DFT results

Ba4Sn3O10 (Cmce)
functional: HSE06
calculated smallest valence-to-conduction band separation at the same k-point: 4.68 eV
calculated electronic band gap E<sub>g</sub> with SOC included: 4.66 eV
calculated min. direct gap (incl. SOC): 4.68 eV

Mg<sub>6</sub>SbPN<sub>2</sub> (Fm-3m)
functional: r²SCAN
ρ: 3.53 g/cm^3
energy above the convex hull of competing phases: 25 meV atom⁻¹
cohesive energy (E<sub>coh</sub>): 3.38 eV/atom

Mn3Au5 (C2/m)
functional: r²SCAN
number of electrons in occupied 3d states per Mn atom: 5.5
Mn 3d-band center vs. E<sub>F</sub> (occupied states): -3.55 eV
number of electrons in occupied 5d states per Au atom: 9.7
Au 5d-band center vs. E<sub>F</sub> (occupied states): -4.93 eV

rocksalt ScAs (Fm-3m), p-type carriers
functional: r2SCAN+SOC
remark: The undoped crystal's own electrons and holes change the coefficient by 10 μV/K or more up to 10²¹ per cm³ at 300 K, up to 10²¹ at 600 K and up to 10²¹ at 900 K, and the second set's often at heavier doping and lower temperature too. Those values, of which some even have their sign reversed, hang on the overlap, and on giving electrons and holes the same relaxation time. r2SCAN can close a real gap. HSE06 gives these bands no gap
Seebeck coefficient at 900 K and a carrier concentration of 1e+18 cm⁻³: -14 μV/K
Seebeck coefficient at 900 K and a carrier concentration of 1e+19 cm⁻³: -13 μV/K
Seebeck coefficient at 900 K and a carrier concentration of 1e+20 cm⁻³: -12 μV/K
Seebeck coefficient at 900 K and a carrier concentration of 1e+21 cm⁻³: 2 μV/K

GaHf2TaO8 (I-42m)
functional: r²SCAN
ρ: 9.64 g/cm^3
energy above the convex hull of competing phases: 58 meV atom⁻¹
cohesive energy (E<sub>coh</sub>): 7.04 eV/atom

ZnO (11-20) with a HfH<sub>2</sub> (101) overlayer
functional: r2SCAN+rVV10
shortest nearest-neighbour distance across the interface: 1.97 Å
interface dipole: -0.86 eV

HfSi deposited on diamond (111)
functional: r2SCAN with HSE06 band edges
remark: this method failed its lab check
n-type barrier height: 4.14 eV
p-type barrier height: 1.15 eV

NdBO3 (Pnma)
functional: r²SCAN
vibrational free energy at 50 K: 92 meV atom⁻¹
vibrational free energy at 100 K: 91 meV atom⁻¹
vibrational free energy at 200 K: 82 meV atom⁻¹
vibrational free energy at 298 K: 67 meV atom⁻¹
vibrational free energy at 600 K: -11 meV atom⁻¹
vibrational free energy at 1000 K: -165 meV atom⁻¹

Sc3P2Te (P63/mmc)
functional: r²SCAN
ħω_ph at 50% of cumulative ρ(77 K): 22 meV

CaAl2(CO3)2(OH)4·4H2O (P-1)
functional: r2SCAN+rVV10
volume per atom: 8.2 Å3/atom
expt.: volume 8.67 Å³/atom (diffraction)

melt-quenched amorphous Zn<sub>0.53</sub>Si<sub>0.28</sub>W<sub>0.19</sub>O<sub>1.66</sub>
functional: r²SCAN
remark: a learned potential made the glass
dielectric constant κ (static): 8.691

IrIn<sub>3</sub> (Pnma), 300 K
functional: r²SCAN
remark: metallic, and in good metals electrons carry most of the heat; the lattice part leaves out scattering by electrons, so may be too high
lattice thermal conductivity along the a axis within a single 100 nm grain: 1.4 W/m·K
single-grain lattice thermal conductivity κ<sub>l</sub> (b axis, 100 nm grain): 1.7 W/m·K
c-axis lattice thermal conductivity of a single 100 nm grain: 1.4 W/m·K

Sr4PtCu3 (Pmm2)
functional: r²SCAN
shear modulus G: 19.0 GPa
Young's modulus E: 48.0 GPa
Poisson's ratio (μ): 0.27
ρ: 5.52 g/cm^3
hydrostatic bulk modulus: 33.5 GPa
universal anisotropy: 0.33

stannite Cu2CdSnSe4 (I-42m), +3% uniaxial strain along [001]
functional: PBEsol
remark: without LO-TO splitting
highest optical phonon frequency at Γ: 222 1/cm

Zr<sub>2</sub>Pd<sub>2</sub>InP (I-42d)
functional: PBEsol
strong-absorption onset (α = 10 μm⁻¹): 1.223 eV
optical reflectivity at a wavelength of 589 nm: 52.12 %
n(589 nm): 4.836
589 nm extinction coefficient: 2.519
n(193 nm): 1.897
193 nm extinction coefficient: 2.546

MgCd3S3Se (P3m1), at 1 GPa
functional: HSE06
volume strain ε<sub>V</sub>: -1.701 %

Ti<sub>3</sub>N<sub>4</sub> (C2/m)
functional: r²SCAN
formation energy from the elements: -1.59 eV/atom

Y<sub>4</sub>C<sub>5</sub> (Pbam)
functional: r²SCAN
optical dielectric constant (real part, 633 nm): 1.8
ε″(633 nm): 6.7

Ba<sub>2</sub>Bi<sub>2</sub>O<sub>5</sub> (011) (P2<sub>1</sub>/c), Bi termination above O
functional: r²SCAN
specific surface energy: 0.51 J/m2

Ca<sub>0.6</sub>Si<sub>0.4</sub>O<sub>1.2</sub>N<sub>0.13</sub> in contact with 4H-SiC
functional: r2SCAN with hybrid band edges
remark: a learned potential made the glass; this method failed a lab check: barrier for electrons
electron barrier height: 0.475 eV

Ho deposited on AlSb (110)
functional: r²SCAN
interfacial energy γ: -1.91 J/m2

Lu<sub>3</sub>RhNi<sub>2</sub> (P4/mmm)
functional: HSE12s
lowest Γ-point phonon frequency excluding acoustic modes (imaginary reported as negative): 53.08 1/cm

GeV<sub>2</sub>S<sub>4</sub>Se<sub>2</sub> (P-3m1)
functional: PBEsol+DMFT
long-time d-shell moment in the paramagnet (maximum over sites): 0.715 μ_B
highest instantaneous on-site magnetic moment of the d electrons: 1.925 μ_B
quasiparticle mass renormalisation: 1.678

ScMg<sub>3</sub> (Pm-3m)
functional: r²SCAN
plasma energy: 3.61 eV
root mean square (RMS) electron velocity on the Fermi surface: 3.23 ×10⁵ m/s
ρλ: 14.5 ×10⁻¹⁶ Ω m²

CaAgF<sub>5</sub> (P-1)
functional: r2SCAN and HSE06
remark: has imaginary modes
low-frequency dielectric constant: 6.3

Na3UF7 (Cm)
functional: r2SCAN+U shifted to the HSE06 gap
photon energy at which the direct absorption coefficient reaches 1 μm⁻¹: 4.84 eV
calculated absorption threshold measured from the band-gap energy: 1.26 eV
photon energy at which the direct absorption coefficient reaches 10 μm⁻¹: 7.06 eV
α<sub>dir</sub>(589 nm): 0.00 per μm
maximum theoretical PV efficiency for a 0.5-micrometer-thick absorber (direct absorption only): 0.1 %

CuAu<sub>2</sub>AsTe<sub>4</sub> (I-42m)
functional: TM
formation energy from the elements: 0.16 eV/atom

LaAlF6 (Fm-3m)
functional: SevenNet-l3i5 (machine-learned potential)
lowest Γ-point phonon frequency excluding acoustic modes (imaginary reported as negative): -26.17 1/cm

PtHg<sub>4</sub> (Im-3m)
functional: r2SCAN+SOC
remark: The undoped crystal's own electrons and holes change the coefficient by 10 μV/K or more up to 10²¹ per cm³ at 300 K, up to 10²¹ at 600 K and up to 10²¹ at 900 K, and the second set's often at heavier doping and lower temperature too. Those values hang on the overlap, and on giving electrons and holes the same relaxation time. HSE06 gives these bands no gap
S<sub>undoped</sub>(300 K): 18 μV/K
S<sub>undoped</sub>(600 K): 32 μV/K
S<sub>undoped</sub>(900 K): 39 μV/K

Ga<sub>2</sub>AlSb<sub>3</sub> (Pmm2), substitutional Cd on the Ga site (site 2 of 3), site fraction 1/8
functional: HSE06
energy of substitution: 0.93 eV

NaFeP<sub>2</sub>O<sub>6</sub>F<sub>2</sub> (P2<sub>1</sub>/c)
functional: r2SCAN+U
Bader volume averaged over Na sites: 9.0 Å^3
Bader volume averaged over Fe sites: 7.5 Å^3
Bader volume averaged over P sites: 2.8 Å^3
Bader volume averaged over O sites: 15.7 Å^3
Bader volume averaged over F sites: 15.5 Å^3

ZnIn<sub>4</sub>Ga<sub>5</sub> (C2)
functional: r²SCAN
elastic constant C<sub>11</sub>: 73.2 GPa
elastic constant C<sub>12</sub>: 33.6 GPa
elastic constant C<sub>13</sub>: 45.4 GPa
elastic constant C<sub>22</sub>: 87.5 GPa
elastic constant C<sub>23</sub>: 35.7 GPa
elastic constant C<sub>33</sub>: 64.9 GPa